Table 3. First ionisation energy of some elements
Element	IE (eV)
molybdenum	7.09
ruthenium	7.36
Cf	6.28
Bk	6.20
lutetium	5.43
cesium	3.89
manganese	7.43
holmium	6.02
iridium	8.97
tellurium	9.01